First-principles data

crystal	functional	spin-conserving Eg^dir (G0W0/HSE06) [eV]	energy separation between spin-up and spin-down conduction band minima from one-shot GW on HSE06 [eV]	HSE06+G0W0 band gap [eV]	VBM exchange splitting ΔEex (G₀W₀/HSE06) [eV]	lab value
monoclinic NaNiO2	G₀W₀@HSE06	3.07	0.00	2.75	0.00	-
tetragonal spinel FeCr2O4	G₀W₀@HSE06	3.15	0.05	3.09	1.92	FeCr2O4 (Fddd): band gap = 2.5 eV (single crystal, 10 K, optical conductivity onset from reflectivity)